Formula; Symmetry; System; Functional; Remark; Result; experimental value
Ba3O(OH)4; R-3m; -; vdW-DF-cx; -; net moment 0.00 μB per atom; -
Au8PbSi; P-42m; -; HSE06, intrinsic part, bands filled at 300 K; -; "spin Hall conductivity in HSE06 323 ħ/e S/cm; spin Hall conductivity in HSE06 with the spin along its own flow 270 ħ/e S/cm"; -
zinc-blende AlAs; F-43m, No. 216; -; DFT-LDA; -; "theoretical widest gap near the Fermi level 1.416 eV; theoretical gap between filled and empty levels 1.416 eV"; band gap 2.15 eV (300 K)
trigonal Tl2Ni3IrTe6; P-3m1, No. 164; -; r²SCAN+rVV10; -; "highest plasma frequency of any direction 2.68 eV; difference between the highest and the lowest plasma frequency 0.46 eV"; -
triclinic Cu5O2(SeO3)2Cl2; P-1, No. 2; pH: 7; a Pourbaix diagram (r²SCAN+rVV10, with tabulated energies of ions and oxides); -; "driving force to decompose in water at pH 7 and 1.23 V 0.21 eV per atom; share of its atoms other than O and H that dissolve or leave as gas at pH 7 and 1.23 V 44 %; volume of the solids with oxygen that it turns into at pH 7 and 1.23 V, over its own 0.5"; -
trigonal InGaSe2; P-3m1, No. 164; free-standing 2D crystal, 3 layers; PET-OMat-S+D3(BJ) (machine-learned potential); -; cleavage energy 0.31 J/m²; -
cubic TiNbMoRh; F-43m, No. 216; -; GGA-PBE; -; volume 15.8 Å³ per atom; -
perovskite KCuF3; I4/mcm; -; HSE06+D3; -; "largest atomic moment 0.81 μB; magnetisation 0.00 T; lead of parallel spins over the best other order -27 meV per magnetic atom"; ordered moment 0.49 μB (for Cu, neutron diffraction)
rhombohedral NiCu3Al7; R3m, No. 160; -; r2SCAN meta-GGA; -; "density 4.43 g/cm³; energy above competing phases 6 meV/atom; cohesive energy 4.09 eV/atom; states at Fermi level 0.26 per eV per atom"; -
rock-salt YS; Fm-3m; at 1.5 GPa; GGA-PBEsol; -; volume 20.0 Å³ per atom; YS (Fm-3m) at ambient pressure: volume 20.65 Å³/atom (diffraction)
polar orthorhombic ZrO2; -; -; r²SCAN+rVV10; -; net moment 0.00 μB per atom; -
orthorhombic SrPb; Cmcm, No. 63; on the lattice of SrSn; DFT-LDA; doubtful; mean Fermi velocity 4.187 10⁵ m/s; -
tetragonal ScInN2; P-4m2, No. 115; -; GGA-PBEsol; -; static permittivity 12.3; -
Cr2SeS; C2; -; r2SCAN meta-GGA; -; "density-of-states mass of the electrons 0.83 mₑ; electron mass in the lightest direction 0.25 mₑ; electron mass in the heaviest direction 1.34 mₑ; electrons' distance to the next band at their edge 0.74 eV; density-of-states mass of the holes 2.86 mₑ; hole mass in the lightest direction 0.88 mₑ"; -
tetragonal ThAu2Al2; I4/mmm, No. 139; -; PBEsol, at 300 K with vibrations; -; volume at 300 K with vibrations by PBEsol 20.20 Å³ per atom; -
orthorhombic Co2NiBe3; Cmcm, No. 63; -; r2SCAN meta-GGA; -; "energy above competing phases 0 meV/atom; states at Fermi level 0.41 per eV per atom"; -
trigonal RhTeI; P3m1, No. 156; -; r²SCAN+rVV10; -; net moment 0.00 μB per atom; -
cubic La2AgIn; Fm-3m, No. 225; -; r2SCAN meta-GGA; the magnetic order is undecided; "largest atomic moment 0.08 μB; magnetisation 0.03 T; size of the spin polarisation at Fermi level 44 %; lead of parallel spins over the best other order 2 meV per magnetic atom"; -
tetragonal AgBaF4; I4/mcm, No. 140; -; r2SCAN meta-GGA; -; "shear modulus 17 GPa; Young's modulus 47 GPa"; -
cubic Mg3CdSe4; P-43m, No. 215; -; GGA-PBEsol; -; hole mass (harmonic mean over directions) 0.414 m_e; -
Heusler Co2TiSn; Fm-3m; transition: Curie; PBE force theorem, Monte Carlo; -; Curie temperature by the force theorem 401 K; Curie temperature 359 K (Heusler)
tetragonal LaYSc2O6; I-42m, No. 121; -; vdW-DF-cx; doubtful: it includes the strain energy of another functional's geometry; energy of formation -3.74 eV per atom; -
tetragonal Li3AuC4; I4/mmm, No. 139; -; r2SCAN meta-GGA; -; "density 3.69 g/cm³; energy above competing phases 358 meV/atom; cohesive energy 4.67 eV/atom"; -
monoclinic KAsS2; P21/c, No. 14; no spin; r²SCAN+rVV10; -; theoretical least direct gap 1.98 eV; -
orthorhombic Li2B2S5; Cmcm, No. 63; -; r2SCAN meta-GGA; -; "shear modulus 9.4 GPa; Young's modulus 25 GPa"; -
cubic CeB12; Fm-3m, No. 225; -; GGA-PBEsol; -; energy to lift an f electron into the empty bands, in the Hubbard-I limit 0.8 eV; -
hexagonal TaZr2NbN4; P-6m2, No. 187; -; GGA-PBEsol; -; energy of formation -1.58 eV per atom; -
tetragonal Os2Al3; I4/mmm, No. 139; -; r2SCAN meta-GGA; -; volume 13.7 Å³ per atom; -
cubic K2NiPdF6; Fm-3m, No. 225; -; r2SCAN meta-GGA; -; theoretical least direct gap 2.15 eV; -
monoclinic K2TiS3; C2/c, No. 15; no spin; GGA-PBE; -; "density 2.26 g/cm³; cohesive energy 4.09 eV/atom"; -
hexagonal CeIr3B2; P6/mmm, No. 191; -; r2SCAN meta-GGA; the magnetic order is undecided; net moment 0.14 μB per atom; -
Ga18In18N36 (10 nm thick) with Sr-O defects; -; -; VASP (PBE+U); -; "level above the valence edge 0.3481 eV; log10 of the internal quantum efficiency at 10 A/cm² 1.89 %"; -